Computed values

| Formula | Space group | Case | Theory | Remark | Volume [Å³ per atom] | measured |
|---|---|---|---|---|---|---|
| K3Sr2SbO6 | C2/m | - | DFT (r2SCAN) | - | 16.6 | - |
| InAl2PAs2 | I-4m2 | - | GFN1-xTB (tight binding) | - | 23.3 | - |
| Na4H2O2BrCl | Pm | uniaxially strained by -2% along [010] | DFT-PBEsol | - | 15.7 | - |
| Sc4Te3Se | Cmmm | +2.4% uniaxial strain along [100] | DFT (r2SCAN) | - | 24.5 | - |
| Sr3Au2Bi2 | C2/m | - | r2SCAN+rVV10 | - | 31.1 | - |
| MoPdPt | Cmme | 2 + 2 superlattice | SevenNet-l3i5 (machine-learned potential) | - | 15.5 | - |
| SrZn2GaGe | Imm2 | - | DFT (r2SCAN) | - | 20.1 | - |
| Sc5FeSe6 | P-31m | - | DFT-PBEsol | not the ground state | 19.3 | - |
| Na2TlNpBr6 | R3 | - | r2SCAN+U | - | 34.5 | - |
| ZnTl2 | I4/mcm | - | hybrid DFT (HSE06) | - | 25.4 | - |
| CrB-type NiB | - | - | DFT (r2SCAN) | - | 7.9 | volume 8.02 Å³/atom (diffraction) |
| WCrIr2 | Pmm2 | - | DFT (r2SCAN) | - | 14.3 | - |
| Tl2GeS3 | P-1 | - | DFT (r2SCAN) | - | 27.8 | - |
| α-CO | - | at 0.5 gigapascals | HSE06+D3 | doubtful: two programs disagree under rVV10 | 19.9 | - |
| TbErAc2O6 | P2_1/c | - | DFT (r2SCAN) | - | 15.9 | - |
| CuAu6Zn2 | C2/m | - | DFT (r2SCAN) | - | 16.1 | - |
| Na4HoNp3N8 | C2/m | - | DFT (r2SCAN) | - | 14.5 | - |
| Zr4RhGa | I422 | - | DFT (r2SCAN) | - | 19.9 | - |
| Sc2Ni9Ga | P4/mmm | - | PET-OMat-S (machine-learned potential) | - | 12.3 | - |
| La3Si2 | P4/mbm | - | DFT (r2SCAN) | - | 28.3 | - |
| La3Co2Ga2N3 | I4/mmm | - | DFT (r2SCAN) | - | 16.8 | - |
| CaSc2HfO6 | P-6m2 | - | DFT-PBEsol | - | 13.1 | - |
| Ba2GaNbO6 | Fm-3m | - | DFT (r2SCAN) | - | 13.1 | - |
| Nb2AsP | Cm | uniaxially strained by +1.5% along [001] | DFT (r2SCAN) | - | 16.8 | - |